DFT results

MoCo3Ni4 [I4/mmm] by r2SCAN meta-GGA → Js 0.90 T, Fermi-level spin polarization -44 %
HfN₆Zr₄ [Cmcm] by r2SCAN meta-GGA → absorption cross section per particle volume (C_abs/V) for a small sphere immersed in water, 400 to 700 nm 12 μm²/μm³, absorption cross section per particle volume (C_abs/V) for a small sphere immersed in water, 700 to 1350 nm 16 μm²/μm³
In₄PdPtSr₂ [Amm2] by r2SCAN meta-GGA (remark: metallic, and in good metals electrons carry most of the heat) → bulk-to-shear modulus ratio 2.02, longitudinal acoustic velocity 3.42 km/s, transverse acoustic velocity 1.87 km/s, average sound velocity 2.08 km/s, Debye characteristic temperature 213 K, theoretical minimum κL 0.47 W m⁻¹ K⁻¹
cubic TiRe(110)/orthorhombic Ca₂Ge(100) stack by r2SCAN+rVV10 → closest atomic contact across the interface 2.57 Å, interfacial dipole energy 2.79 eV
bixbyite In₂O₃ [Ia3̄], +3% equibiaxial strain in (111) by DFT (PBEsol) (remark: doubtful) → static dielectric constant κ 12.5
CaPt3Si [I4mm] by r2SCAN meta-GGA → spectral reflectance R(λ) at 450 nm 54 %, spectral reflectance R(λ) at 550 nm 58 %, spectral reflectance R(λ) at 633 nm 60 %, spectral reflectance R(λ) at 650 nm 61 %
MnB4O7 [Cmcm] by r2SCAN+U → electron density-of-states effective mass 21 m₀, electron effective density of states (Nc) at 300 K 2.5e+21 cm^-3, energy difference from the first conduction band to the next with the same spin 0.00 eV, effective mass (holes) 34 m₀, mdh* 17 m₀, VB effective density of states at 300 K 1.7e+21 cm^-3
CNGS (Ca₃Ga₃NbO₁₄Si₂) by DFT (PBEsol) → ε∞ (isotropic average) 3.646, directionally averaged long-wavelength refractive index 1.909, birefringence n∥ − n⊥ relative to the optic axis 0.103
AsSU [P4/nmm] by r2SCAN meta-GGA → optical dielectric constant (real part, 633 nm) 0.08, dielectric loss factor ε″ at 633 nm wavelength 6.7
Au₈Mn₂Zn [C2/m] by r2SCAN meta-GGA → magnitude of the Mn spin magnetic moment with spin-orbit coupling 4.24 μ_B
RbVO(P2O7) [P21/c] by r2SCAN meta-GGA → 44 component of the elastic stiffness tensor in Voigt notation 10.9 GPa, 55 component of the elastic stiffness tensor in Voigt notation 7.2 GPa, 66 component of the elastic stiffness tensor in Voigt notation 39.1 GPa, 15 component of the elastic stiffness tensor in Voigt notation -7.8 GPa, 25 component of the elastic stiffness tensor in Voigt notation -2.9 GPa, 35 component of the elastic stiffness tensor in Voigt notation -7.9 GPa
C₂CuZr₄ [Cmcm], neutral Bᵢ defect, supercell size: 28 atoms, reference: pure elements by PET-OMat-S (machine-learned potential) → E_f 0.95 eV
RhRuSi₂Sr₂ [P4̄m2] by mBEEF (remark: doubtful: it includes the strain energy of another functional's geometry) → formation energy per atom -0.68 eV per atom
ordered Sc₀.₅In₀.₅N [Pmn2₁] by DFT (PBEsol) → min. optical phonon freq. at Γ (imag. as negative) 97.36 cm-1, ε∞ (isotropic average) 6.980, lattice thermal conductivity at 300 K, averaged over x, y and z 34.12 W m⁻¹ K⁻¹, average κL at 300 K (isotopically pure) 34.23 W m⁻¹ K⁻¹, directionally averaged long-wavelength refractive index 2.642
Ca₆SeTe₅ [C2/m] by DFT (PBEsol) (remark: doubtful) → electron effective mass m* 0.35 m₀
Pt₂ScZn [Pmmn] by r2SCAN meta-GGA → Pt–Zn nearest-neighbor distance 2.73 Å, Sc–Pt nearest-neighbor distance 2.75 Å
BeTe [F4̄3m] by r2SCAN meta-GGA → K0 59 GPa; vs measured: bulk modulus = 66.8 GPa
C₄N₄PtZn [P4₂/mcm] by r2SCAN meta-GGA → ρ_calc 3.14 g/cc
ordered Ba₀.₅Ca₀.₅Ga₂ [Immm] by r2SCAN meta-GGA → electric field gradient Vzz at Ba 3.77 ×10²¹ V/m², ηQ(Ba) 0.96, absolute value of eQV_zz/h at the barium nucleus 21.5 MHz, Ba NQR frequency ν_NQR (highest line) 12.3 MHz, electric field gradient Vzz at Ca 0.28 ×10²¹ V/m², ηQ(Ca) 0.34
MoO₆WZn₂ [P2₁/c] by r2SCAN+U shifted to the HSE06 gap → long-wavelength refractive index 2.46, ε_inf 6.03, RI at 589 nm 2.89, Δn (long-wavelength limit) 0.246, birefringence at 589 nm 0.708, direct absorption edge (α = 1 μm⁻¹) 1.83 eV
O₂Si [C222₁], uniaxial [001] strain of +4.5%, laterally clamped by DFT (PBEsol) → static dielectric constant κ 3.9; vs measured: unstrained O2Si (amorphous, fused quartz): static permittivity = 3.9 (at 1 MHz)
Tb2CuGe4O12 [P-1] by r2SCAN meta-GGA → electron effective mass m* along a direction tilted 29° from the reciprocal axis a* 13 m₀, conduction-band effective mass at 11° from [101̄] 41 m₀
O₅Ta₂ [C2/m], (311) face, terminated by half a plane of O, with Ta, half a plane of O and O beneath, from the bulk band edges by HSE06 hybrid DFT → surface electron affinity 6.12 eV; vs measured: O5Ta2 (phase not stated): surface electron affinity = 3.2 eV
TlCu3Se2 [C2/m] by r2SCAN+rVV10 → K0 53 GPa
ZnS₀.₂₅Se₀.₄₃₇₅Te₀.₃₁₂₅/Ge heterojunction (substrate: Ge(110)) by HSE06 + spin-orbit coupling (remark: this method failed a lab check: barrier for electrons) → CBM of the second layer relative to the first layer -0.116 eV
Ca₂O₆SbY [R3̄] by r2SCAN shifted to the HSE06 gap → long-wavelength refractive index 1.86, ε_inf 3.46, RI at 589 nm 1.89, Δn (long-wavelength limit) 0.029, birefringence at 589 nm 0.031, Vd 46
CGe₃Mo₂Nb₃ [P6₃/mcm] by r2SCAN meta-GGA → G-modulus 102 GPa, elastic modulus 264 GPa
CoH₆KZn [P312] by r2SCAN meta-GGA → electron density-of-states effective mass 2.1 m₀, electron effective density of states (Nc) at 300 K 7.6e+19 cm^-3, spacing of the two lowest CBs 1.74 eV, effective mass (holes) 6.0 m₀, mdh* 6.3 m₀, VB effective density of states at 300 K 3.9e+20 cm^-3
CsO₁₉P₅Ti₃ [Cm] by r2SCAN meta-GGA → G-modulus 42.9 GPa, elastic modulus 112 GPa, Poisson's ratio 0.31, ρ_calc 3.01 g/cc, hydrostatic bulk modulus 93.1 GPa, Ranganathan–Ostoja-Starzewski anisotropy index 0.79
half-Heusler CoSbTi, +1.5% equibiaxial strain in (001) by DFT (PBEsol) → min. optical phonon freq. at Γ (imag. as negative) 222.9 cm-1, lattice thermal conductivity at 300 K, averaged over x, y and z 21.31 W m⁻¹ K⁻¹, κ_lat ⊥ c at 300 K 20.77 W m⁻¹ K⁻¹, κph ∥ c at 300 K 22.38 W m⁻¹ K⁻¹, average κL at 300 K (isotopically pure) 21.84 W m⁻¹ K⁻¹; vs measured: unstrained CoSbTi (F-43m): thermal conductivity = 19 W/(m K) (polycrystal, 295 K); unstrained CoSbTi (half-Heusler, F-43m): thermal conductivity = 24 W/(m K) (298 K)
CCr₃V₃ [Fd3̄m] by r2SCAN meta-GGA → computed electronic band gap 0.00 eV
HfZrO4 [Pc], Si on Hf's site next to Si on Hf's site, an ordered alloy by PBE0 → (0/+1) charge transition level above the VBM 1.60 eV